Computed values

Q: What does M06-SX give for ordered Ga2Ge0.5Si0.5O5 (P-1, no. 2)?
A: The calculated widest DOS gap near the Fermi level EF is 5.453 eV and the calculated highest occupied to lowest unoccupied eigenvalue gap is 5.453 eV.

Task: estimate the HISS result for a V_Br^0 center in Cs2PoBr6 (Fm-3m, no. 225) (supercell size: 36 atoms) (remark: doubtful).
Answer: calculated widest DOS gap near the Fermi level EF 1.740 eV

Q: What does hybrid DFT (HSE06) give for a V_Co^0 center in Rb2CoNi2S4 (Fmmm, no. 69) (supercell size: 36 atoms) (remark: doubtful)?
A: The calculated widest DOS gap near the Fermi level EF is 0.708 eV.

Q: What does GW (G₀W₀@r2SCAN) give for wolframite-type InVO4?
A: The calculated widest DOS gap near the Fermi level EF is 3.061 eV and the calculated highest occupied to lowest unoccupied eigenvalue gap is 3.061 eV.

Q: What does HISS give for a V_O^0 center (4-fold site) in LiRuBi2O6 (P21/c, no. 14) (supercell size: 40 atoms) (remark: not the ground state)?
A: The calculated widest DOS gap near the Fermi level EF is 1.424 eV, the calculated highest occupied to lowest unoccupied eigenvalue gap is 1.424 eV, the total spin magnetic moment of the cell is 10 μB and the maximum atom-resolved spin moment is 1.860 μB.

Task: estimate the hybrid DFT (HSE06) result for Ta2VO6 (P42/mnm) (remark: not the ground state).
Answer: calculated widest DOS gap near the Fermi level EF 1.329 eV, calculated highest occupied to lowest unoccupied eigenvalue gap 1.329 eV and maximum atom-resolved spin moment 2.303 μB

Q: What does hybrid DFT (HSE06) give for a Sn_Si center (site 2 of 4) in RuSi4P4 (P1, no. 1) (substitution level 1/16)?
A: The calculated widest DOS gap near the Fermi level EF is 2.190 eV and the calculated highest occupied to lowest unoccupied eigenvalue gap is 2.190 eV.
When undoped RuSi4P4 (P1) is measured, the band gap is 1.9 eV (powder, diffuse reflectance).

Task: estimate the r2SCAN+rVV10 result for a Sr_K center in K2H2FeOF5 (C2/c, no. 15) (substitution level 1/8).
Answer: calculated widest DOS gap near the Fermi level EF 2.335 eV and calculated highest occupied to lowest unoccupied eigenvalue gap 0.000 eV

Task: estimate the hybrid DFT (HSE06) result for a Pb_Cu center in KCuTe (P63/mmc, no. 194) (substitution level 1/8).
Answer: calculated widest DOS gap near the Fermi level EF 0.733 eV and calculated highest occupied to lowest unoccupied eigenvalue gap 0.000 eV

Task: estimate the DFT (PBEsol) result for a C_N center (site 8 of 8) in ordered Sc0.125In0.375Ga0.5N (Pm, no. 6) (substitution level 1/16).
Answer: calculated widest DOS gap near the Fermi level EF 0.844 eV and calculated highest occupied to lowest unoccupied eigenvalue gap 0.000 eV

Task: estimate the DFT (r2SCAN) result for InAl5P5Sb (Cm, no. 8).
Answer: calculated widest DOS gap near the Fermi level EF 1.097 eV and calculated highest occupied to lowest unoccupied eigenvalue gap 1.097 eV

Q: What does DD-RSH-CAM give for Ag4Te11SI4 (P1, no. 1) (intermediate pair configuration)?
A: The calculated widest DOS gap near the Fermi level EF is 1.816 eV and the calculated highest occupied to lowest unoccupied eigenvalue gap is 1.816 eV.